Calculated properties

Li2ZnGeS4 (space group C2) / GW (G0W0 from HSE06) / calculated VBM–CBM gap: 4.8 eV [expt.: Li2ZnGeS4 (α, orthorhombic): band gap 4.07 eV]
Mo1 Sn1 W1 (space group I4/mmm), (001) biaxial strain, ε∥ = +1%, ε⊥ = 0 / rev-vdW-DF2 / calculated VBM–CBM gap: 0.0 eV
lithium hexafluoroantimonate (LiSbF6) (space group Fm-3m) / HSEsol / calculated VBM–CBM gap: 7.4 eV
Co1 Fe1 La6 Sn2 (space group I4mm) / DFT (r2SCAN) / calculated VBM–CBM gap: 0.0 eV
Cd1 Cl3 Li1 (space group Cmc21), constrained to the LiZnCl3 lattice / HSE06+D3(BJ) / calculated VBM–CBM gap: 4.8 eV
molybdenum diphosphide (MoP2) (space group Cmc21), -1.5% uniaxial strain parallel to [100] / PBEsol+DMFT / calculated VBM–CBM gap: 0.0 eV [expt.: unstrained MoP2 (orthorhombic Cmc21): band gap 0 eV (metallic, no gap)]
Ac1 Ag1 O1 Se1 (space group P4/nmm), ε_biax = +0.5% in the (110) plane / HLE17 / calculated VBM–CBM gap: 1.9 eV
YScIn2N4 (space group P2/m), -1.2% biaxial strain in the (001) plane / r2SCAN0 / calculated VBM–CBM gap: 3.9 eV
ordered Na0.2Li0.8Cl (space group C2/m) / hybrid DFT (HSE06) / calculated VBM–CBM gap: 7.4 eV
ordered Cu2Si0.5Ge0.5Se3 (space group Cm) / DFT (r2SCAN) / calculated VBM–CBM gap: 0.0 eV
Al1 Na1 P3 Sr2 (space group C2/m) / hybrid DFT (HSE06) / calculated VBM–CBM gap: 1.0 eV
In3 Pt4 Sr2 (space group Cmce) / DFT (r2SCAN) / calculated VBM–CBM gap: 0.0 eV
Ba1 Si1 Zn1 (space group Pmmm) / hybrid DFT (HSE06) / calculated VBM–CBM gap: 0.0 eV
Lu2RuIr (space group Fm-3m), on the lattice of Sc2RuIr / TASK / calculated VBM–CBM gap: 0.0 eV
ZnNiGeO4 (space group P4122) / hybrid DFT (HSE06) / calculated VBM–CBM gap: 3.7 eV
Ba1 Li1 S3 Y1 (space group P21/m) / evGW0@r2SCAN / calculated VBM–CBM gap: 3.3 eV
In1 Ni1 S3 Zr1 (space group P-1) / hybrid DFT (HSE06) / calculated VBM–CBM gap: 0.8 eV
H2 Hf1 O4 Rb2 (space group C2/m) / hybrid DFT (HSE06) / calculated VBM–CBM gap: 5.5 eV
Ag1 Co1 Cu1 Ti1 (space group P4mm), under 4 GPa pressure / HSEsol / calculated VBM–CBM gap: 0.0 eV
HfPdPtAl (space group F-43m) / DFT (PBEsol) / calculated VBM–CBM gap: 0.0 eV
Co2 Nb1 Ti8 V1 (space group I4/mmm) / hybrid DFT (HSE06) / calculated VBM–CBM gap: 0.0 eV
C11H9ClN4OS2 (space group P-1) / hybrid DFT (HSE06) / calculated VBM–CBM gap: 3.7 eV
ordered Hf0.5Zr0.5O2 (space group Cmmm), under 12 GPa pressure / revM06 / calculated VBM–CBM gap: 7.6 eV
Cu2 Mn1 S3 (space group Fdd2) / hybrid DFT (HSE06) / calculated VBM–CBM gap: 0.0 eV